{"compound": "ScRu3B4", "space_group": "Cmcm", "method": "r2SCAN", "unscreened plasma energy of free electrons [eV]": 2.29, "least unscreened plasma energy over polarisations [eV]": 1.15, "lowest plasmon [eV]": 23.51, "sunlight absorbed by an opaque piece [%]": 51, "daylight through a 10 nm film [%]": 19, "width of hyperbolic range [eV]": 0.19}
{"compound": "monoclinic K₃GdBr₆", "space_group": "C2", "method": "r2SCAN+rVV10", "hole mass (at 10° from the normal to the ab plane) [m_e]": 2.8, "hole mass (at 10° from a) [m_e]": 9.0, "hole mass (along b) [m_e]": 13}
{"compound": "rhombohedral ZnTiF₆", "space_group": "R3̄", "method": "r2SCAN", "vibrational free energy (50 K) [meV/atom]": 54, "vibrational free energy (100 K) [meV/atom]": 52, "vibrational free energy (200 K) [meV/atom]": 40, "vibrational free energy (298 K) [meV/atom]": 19, "vibrational free energy (600 K) [meV/atom]": -82, "vibrational free energy (1000 K) [meV/atom]": -273}
{"compound": "tetragonal BaCu₄Ga₂", "space_group": "I4/mcm", "method": "r2SCAN", "mean Bader basin volume (Ba) [Å³]": 24.7, "mean Bader basin volume (Cu) [Å³]": 14.8, "mean Bader basin volume (Ga) [Å³]": 17.8}
{"compound": "monoclinic Cu₂ZnGeSeSTe₂", "space_group": "Cm", "method": "MACE-MPA-0 (machine-learned potential)", "lowest optical phonon at the zone centre (negative if imaginary) [cm⁻¹]": 56.66}
{"compound": "rhombohedral TiCr₂Co₉", "space_group": "R3m", "method": "r2SCAN", "shear modulus [GPa]": 96.2, "Young's modulus [GPa]": 243, "Poisson ratio": 0.26, "density [g/cm³]": 8.44, "hydrostatic bulk modulus [GPa]": 170, "universal anisotropy index": 0.36}
{"compound": "tetragonal VPt", "space_group": "P4/mmm", "system": "+2% equibiaxial strain in (001)", "method": "LDA (VWN)", "calculated band gap [eV]": 0.00}
{"compound": "tetragonal ordered PrOI₀.₅Br₀.₅", "space_group": "P4mm", "method": "r2SCAN+rVV10", "electron mass (in the ab plane) [m_e]": 1.2, "electron mass (along c) [m_e]": 0.87}
{"compound": "hexagonal Ca₃NP", "space_group": "P6₃/mmc", "method": "MACE-MPA-0 (machine-learned potential)", "volume [Å³ per atom]": 21.7, "experiment": "Ca3NP (Pm-3m): volume = 21.16 Å³/atom (diffraction)"}
{"compound": "monoclinic NpH₂F₄", "space_group": "P2/m", "method": "r2SCAN+rVV10", "magnetisation [T]": 0.33}
{"compound": "trigonal Sn₃Te₂Se", "space_group": "P3̄m1", "system": "(101̄0) surface", "method": "r2SCAN+rVV10", "surface energy [J/m²]": 0.39}
{"compound": "tetragonal BaMgBiF", "space_group": "P4/nmm", "system": "(100) surface, t_film = 9.3 Å", "method": "r2SCAN", "surface electron affinity [eV]": 2.14}
{"compound": "monoclinic La₂AuSn", "space_group": "P2₁/m", "method": "r2SCAN", "formation energy [eV per atom]": -0.88}
{"compound": "orthorhombic Al₅Ge", "space_group": "Cmmm", "method": "r2SCAN", "field gradient Vzz (Ge) [×10²¹ V/m²]": 0.96, "field gradient's asymmetry (Ge)": 0.06, "quadrupole coupling size (Ge) [MHz]": 4.53, "highest NQR line (Ge) [MHz]": 0.754}
{"compound": "orthorhombic CoB", "space_group": "Cmcm", "method": "HSE06", "density of states within about 0.2 eV of the Fermi level [states/eV per atom]": 0.165, "mean Fermi velocity [10⁵ m/s]": 5.427}
{"compound": "trigonal ordered Mg₀.₂₅Zn₀.₇₅Se₀.₂₅Te₀.₇₅", "space_group": "P3m1", "method": "PET-MAD-S 1.6 (machine-learned potential)", "elastic constant C44 [GPa]": 15.97, "Poisson's ratio (Hill average)": 0.301, "longitudinal speed of sound in a polycrystal [km/s]": 3.801, "transverse speed of sound in a polycrystal [km/s]": 2.028, "elastic Debye temperature [K]": 221.4}